First-principles data

1. cubic gallium(III) phosphide, +2.4% (001) biaxial strain: PBE+D3(BJ) volume 21 Å³ per atom; vs experiment: unstrained GaP (F-43m): volume 20.24 Å³/atom (diffraction)